DFT results

Within HISS, CaZr2Ni2 (space group I4/mmm, No. 139) is found to have an electronic density of states near the Fermi level (within about 0.2 eV) of 0.285 states/eV per atom, a Hill-averaged shear modulus GH of 38.76 GPa, a modulus of elasticity (Hill average) of 101.8 GPa, a C11 of 169.5 GPa, a C12 of 62.92 GPa and a C13 of 72.61 GPa. Within r²SCAN + spin-orbit coupling, TiFe4Au (space group F-43m, No. 216) is found to have an orbital moment μL of Ti for spins parallel to the a axis of -0.038 μB, an orbital moment μL of Fe for spins parallel to the a axis of 0.038 μB and an orbital moment μL of Au for spins parallel to the a axis of 0.052 μB. A Co interstitial in Ba4HfO6 (space group R-3c, No. 167) was studied in r²SCAN, where its Co–host binding energy for a single guest atom equals -2.84 eV, its relaxation volume Ω_rel of an interstitial cobalt atom equals 23.8 Å³ and its net spin moment change of the simulation cell after inserting one cobalt atom equals 1 μB. Within r²SCAN, CdSbS2Cl (space group Pnma, No. 62) (at 300 K) is found to have a frequency at which the normalised accumulated lattice thermal conductivity for 100 nm crystallites reaches 50% of 39 cm⁻¹ and a frequency at which the normalised accumulated lattice thermal conductivity for 100 nm crystallites reaches 90% of 154 cm⁻¹. Within r²SCAN+rVV10, Ag2MnGeSe4 (space group Pmn21, No. 31) is found to have an electron DOS effective mass of 0.18 m0, an effective density of states in the conduction band at 300 K of 1.9e+18 cm^-3, an energy difference from the first conduction band to the next with the same spin of 0.64 eV, an effective mass of holes of 0.90 m0, a valence band DOS mass of 1.4 m0 and an effective density of states at the valence band edge at 300 K of 4.3e+19 cm^-3. Ta2CrCo3 (space group R-3m, No. 166) was studied in r²SCAN, where its volume magnetization μ0M equals 0.80 T and its spin polarization of the density of states at the Fermi level equals -22 %. Within r²SCAN + spin-orbit coupling, holes in MgGeSe2 (space group P-3m1) (remark: The undoped crystal's own electrons and holes change the coefficient by 10 μV/K or more up to 10¹⁸ per cm³ at 900 K, and the second set's often at heavier doping and lower temperature too. Those values hang on the gap, and on giving electrons and holes the same relaxation time. r2SCAN usually makes a gap too narrow. HSE06 gives these bands a gap of 1.33 eV) is found to have a Seebeck coefficient α for a doping density of 1e+18/cm³ at 900 K of 671 μV/K, a Seebeck coefficient α for a doping density of 1e+19/cm³ at 900 K of 492 μV/K, a Seebeck coefficient α for a doping density of 1e+20/cm³ at 900 K of 296 μV/K and a Seebeck coefficient α for a doping density of 1e+21/cm³ at 900 K of 115 μV/K. Within r²SCAN, ZrCuIn2 (space group P4/mmm, No. 123) is found to have a number of 4d electrons per zirconium atom in filled states of 3.3, a mean energy of the filled zirconium 4d states measured from the Fermi level of -1.84 eV, a number of 3d electrons per copper atom in filled states of 9.7, a mean energy of the filled copper 3d states measured from the Fermi level of -2.73 eV, a number of 5s electrons per indium atom in filled states of 1.1 and a mean energy of the filled indium 5s states measured from the Fermi level of -5.99 eV. Within r²SCAN, LaAlGe2O7 (space group P21/c, No. 14) is found to have a hull distance of 2 meV per atom, an atomization energy per atom of 5.86 eV/atom and a calculated density of 5.12 g/cm3. BaAg2Bi2 (space group P21/m, No. 11) was studied in r²SCAN+rVV10, where its E_form equals -0.47 eV/atom. The random-alloy phase of Hg0.743Mg0.257Te (space group F-43m, No. 216) was studied in HSE, where its calculated band gap in the presence of spin-orbit coupling equals 0.46 eV and its calculated bandgap bowing coefficient b equals 0.40 eV. Hole transport in Ba5SrO6 (space group C2/m, No. 12) was studied in r²SCAN + spin-orbit coupling, where its Seebeck coefficient α for a doping density of 1e+18/cm³ at 300 K equals 669 μV/K, its Seebeck coefficient α for a doping density of 1e+19/cm³ at 300 K equals 472 μV/K, its Seebeck coefficient α for a doping density of 1e+20/cm³ at 300 K equals 284 μV/K and its Seebeck coefficient α for a doping density of 1e+21/cm³ at 300 K equals 129 μV/K. Within r²SCAN, BaH(OH) (space group P4/nmm, No. 129) is found to have an electron DOS effective mass of 0.53 m0, an effective density of states in the conduction band at 300 K of 9.7e+18 cm^-3, a gap to the next-higher conduction band of 0.79 eV, an effective mass of holes of 5.8 m0, a valence band DOS mass of 7.1 m0 and an effective density of states at the valence band edge at 300 K of 4.8e+20 cm^-3. Within r²SCAN+D3(BJ), beta-V2O5 (space group P21/m) (remark: without LO-TO splitting) is found to have an ω_max(Γ) of 1103 cm⁻¹. Experiment gives it a highest zone-centre phonon of 1017 cm⁻¹ (powder, Raman spectroscopy). AgGaSSe (space group R3m) was studied in r²SCAN+D3(BJ), where its lowest zone-centre optic mode frequency (negative when imaginary) equals -28.58 cm⁻¹. Within r²SCAN, Sr2Ag3AuAl4 (space group P-4m2) is found to have a g(EF) of 0.44 per eV per atom. La6GeS4 (space group Cmcm, No. 63) was studied in HSE, where its calculated VBM–CBM gap equals 0.00 eV. Within LDA (VWN), Mo2CoNi (space group I4/mmm, No. 139) is found to have an electronic density of states near the Fermi level (within about 0.4 eV) of 0.968 states/eV per atom and a maximum site-projected spin moment of 0.000 μB. Within r²SCAN, Sc3Hf2Sn3 (space group Cmcm, No. 63) is found to have an E_form of -0.60 eV/atom. Within r²SCAN+rVV10 with HSE06 band edges, a Te vacancy in SrCaTeSe (space group R3m, No. 160) (remark: further charges may be stable) is found to have a no. of unpaired electrons for defect charge +2 of 0.00, a no. of unpaired electrons for defect charge +1 of 1 and a no. of unpaired electrons for defect charge 0 of 0.00. Ca3Mg2Cu2Sb4 (space group P-3m1, No. 164) (at 300 K) was studied in r²SCAN+rVV10, where its a-axis κph within one 100 nm crystallite equals 2.7 W m⁻¹ K⁻¹, its κL along b in a single 100 nm grain equals 2.7 W m⁻¹ K⁻¹ and its lattice thermal conductivity along the c axis within a single 100 nm grain equals 1.1 W m⁻¹ K⁻¹. KMnTe2 (space group I-4m2, No. 119) was studied in r²SCAN+rVV10, where its absorptive part of the interband relative permittivity at 0.5 eV equals 21, its absorptive part of the interband relative permittivity at 0.75 eV equals 8.8, its absorptive part of the interband relative permittivity at 1 eV equals 4.2, its absorptive part of the interband relative permittivity at 1.25 eV equals 3.3, its absorptive part of the interband relative permittivity at 1.5 eV equals 1.8 and its absorptive part of the interband relative permittivity at 2 eV equals 0.12. Within r²SCAN, LaY2Mg3Pt3 (space group Amm2, No. 38) is found to have a real dielectric function ε1(633 nm) of -3.0 and an imaginary part of the dielectric function at 633 nm of 19. Within r²SCAN, CoPd4Pt3 (space group C2/m, No. 12) is found to have a magnitude of the Co quadrupole coupling constant of 45.3 MHz and a highest ν_NQR(Co) of 9.48 MHz. Ba2SrPt2 (space group C2/m) was studied in r²SCAN, where its Drude plasma frequency equals 2.54 eV, its √⟨v_F²⟩ equals 4.50 ×10⁵ m/s, its ρ0 × λ equals 38.3 ×10⁻¹⁶ Ω m², its lowest free-carrier plasma energy equals 2.18 eV, its maximum plasma energy ħω_p equals 3.05 eV and its ρ × λ (best axis) equals 31.1 ×10⁻¹⁶ Ω m². Within WC, SnSi2 (space group I41/amd, No. 141) (remark: doubtful: it includes the strain energy of another functional's geometry) is found to have an E_form of 0.13 eV/atom. Within r²SCAN, FrHgF3 (space group Pm-3m) is found to have an electron DOS effective mass of 0.33 m0, an effective density of states in the conduction band at 300 K of 4.7e+18 cm^-3, an effective mass of holes of 0.92 m0, a valence band DOS mass of 6.2 m0, an effective density of states at the valence band edge at 300 K of 3.9e+20 cm^-3 and an energy separation between the two highest valence bands of 0.00 eV. Within HSE06 + spin-orbit coupling, electrons in PbGaO(BO3) (space group Pnma) is found to have a Seebeck coefficient α for a doping density of 1e+18/cm³ at 300 K of -624 μV/K, a Seebeck coefficient α for a doping density of 1e+19/cm³ at 300 K of -426 μV/K, a Seebeck coefficient α for a doping density of 1e+20/cm³ at 300 K of -233 μV/K and a Seebeck coefficient α for a doping density of 1e+21/cm³ at 300 K of -68 μV/K. La6MgZn2 (space group Immm) was studied in r²SCAN, where its E_form equals -0.13 eV/atom. Ag2PbTe3 (space group Cm, No. 8) was studied in HSE, where its calculated VBM–CBM gap equals 0.00 eV. ScPd2In7 (space group I4/mmm) was studied in r²SCAN, where its CIELAB lightness equals 84, its CIELAB a* equals 0.00, its CIE 1976 b* coordinate equals 0.00 and its C* value in CIELAB color space equals 1. Within GGA-PBEsol, GaAlBP3 (space group P3m1, No. 156) (-0.75% biaxial strain in the (0001) plane) is found to have an atomic volume of 17.1 A^3/atom.